First-principles data

MnTiN2 (I41/amd) was studied in r2SCAN, where its magnetisation equals 1.13 T and its spin polarisation at Fermi level equals -13 %.

Sc5FeCu4 (P4/mmm) was studied in r2SCAN, where its magnetisation equals 0.090 T and its spin polarisation at Fermi level equals -21 %.

Within r²SCAN+U, Li4AgCrCl8 (Cmmm) is found to have a magnetisation of 0.13 T.

Within r2SCAN, cubic GaMo4Se8 is found to have a magnetisation of 0.043 T.

Cs3Re4O4(PO4)3 (P-43m) was studied in r2SCAN, where its magnetisation equals 0.051 T.

VMn (Pm-3m) was studied in r2SCAN, where its magnetisation equals 0.095 T and its spin polarisation at Fermi level equals -6 %.

Within r²SCAN+rVV10, Na2CeSbTe4 (P2/m) is found to have a magnetisation of 0.045 T.

Within r²SCAN+rVV10, Tl3Ce3TiS8 (R-3m) is found to have a magnetisation of 0.030 T and a spin polarisation at Fermi level of 38 %.

Within r2SCAN, Sc5Co2Sb (I4/mcm) is found to have a magnetisation of 0.012 T and a spin polarisation at Fermi level of -4 %.

Eu2CuS3 (Pnma) was studied in r2SCAN, where its magnetisation equals 1.20 T and its spin polarisation at Fermi level equals 100 %.

Rb3TiCl6 (C2/c) was studied in r²SCAN+U+rVV10, where its magnetisation equals 0.040 T.

Ni4Pd5 (Immm) was studied in r2SCAN, where its magnetisation equals 0.51 T and its spin polarisation at Fermi level equals -72 %.

CsCu2GeF8 (C2/m) was studied in r2SCAN, where its magnetisation equals 0.065 T.

Within r2SCAN, Ce2NpN2Se2 (C2/m) is found to have a magnetisation of 0.38 T and a spin polarisation at Fermi level of 100 %.

UCoGa (P-62m) was studied in r2SCAN, where its magnetisation equals 0.37 T and its spin polarisation at Fermi level equals -6 %. When it is measured, the saturation moment per atom is 0.1867 μB (1.8 K, spontaneous magnetisation along c).

Within r2SCAN, Sr2Ni2Au (Immm) is found to have a magnetisation of 0.010 T and a spin polarisation at Fermi level of -8 %.